Computed values

When Ti3PbC2 (space group P63/mmc) is calculated with PBEsol+DMFT at 600 K with a fixed double counting, the magnetic ions' share of the states at the poorer edge of the gap by DMFT, taken as 0 if there is no gap or a wide band sets it is 0.00 % and the electronic heat capacity coefficient by DMFT is 5.64 mJ/(mol K²).

We ran DFT-r2SCAN on orthorhombic LiMg2ReN4 (space group Pmn21, no. 31) and found that its isochoric heat capacity (50 K) is 15.2 J/(mol K), its isochoric heat capacity (100 K) is 48.0 J/(mol K), its isochoric heat capacity (200 K) is 106.4 J/(mol K), its isochoric heat capacity (298 K) is 140.0 J/(mol K), its isochoric heat capacity (600 K) is 179.2 J/(mol K) and its isochoric heat capacity (1000 K) is 192.0 J/(mol K).

We ran DFT-r2SCAN on orthorhombic uranium rhodium germanium (URhGe) (space group Pnma, no. 62) and found that its energy above hull is 0.0 meV/atom, its cohesive energy is 5.67 eV/atom, its states at Fermi level is 0.73 per eV per atom, its unenhanced Sommerfeld coefficient is 5.16 mJ/(mol K²), its density is 12.03 g/cm³ and its formation energy with spin-orbit coupling is -0.754 eV/atom. When URhGe (Pnma) is measured, the Sommerfeld coefficient is 159.9 mJ/(mol K²).

When monoclinic BaTe2F10 (space group C2/c, no. 15) is calculated with r2SCAN+rVV10, the isochoric heat capacity (50 K) is 79 J/(mol K), the isochoric heat capacity (100 K) is 153 J/(mol K), the isochoric heat capacity (200 K) is 239 J/(mol K), the isochoric heat capacity (298 K) is 277 J/(mol K), the isochoric heat capacity (600 K) is 311 J/(mol K) and the isochoric heat capacity (1000 K) is 318 J/(mol K).

When ringwoodite (magnesium orthosilicate) (Mg2SiO4) (temperature: 300) is calculated with PET-OMAD, anharmonic (SCPH), at 300 K, on a structure that the potential relaxed and DFT didn't, the volume at 300 K by SCPH in a learned potential is 9.56 Å³ per atom and the vibrational entropy at 300 K by SCPH in a learned potential is 84.7 J/(mol K). Experiment gives Mg2SiO4 (Fd-3m) a volume of 9.36 Å³/atom (diffraction) and a standard entropy of 82.67 J/(mol K) (298 K, thermal relaxation calorimetry).

When Ba3Sc2S6 (space group I4/mmm) is calculated with r2SCAN+rVV10, the vibrational entropy (50 K) is 51 J/(mol K), the vibrational entropy (100 K) is 141 J/(mol K), the vibrational entropy (200 K) is 283 J/(mol K), the vibrational entropy (298 K) is 381 J/(mol K), the vibrational entropy (600 K) is 564 J/(mol K) and the vibrational entropy (1000 K) is 703 J/(mol K).

When MgCdS2 (space group R3m) is calculated with DFT-r2SCAN, the vibrational entropy (50 K) is 16.4 J/(mol K), the vibrational entropy (100 K) is 42.4 J/(mol K), the vibrational entropy (200 K) is 88.8 J/(mol K), the vibrational entropy (298 K) is 122.8 J/(mol K), the vibrational entropy (600 K) is 188.8 J/(mol K) and the vibrational entropy (1000 K) is 238.8 J/(mol K).

We ran DFT-r2SCAN on monoclinic WCo2Ni6 (space group C2/m, no. 12) and found that its energy above hull is 95 meV/atom, its cohesive energy is 4.99 eV/atom, its states at Fermi level is 0.97 per eV per atom, its unenhanced Sommerfeld coefficient is 20.52 mJ/(mol K²), its density is 10.93 g/cm³ and its formation energy with spin-orbit coupling is 0.052 eV/atom.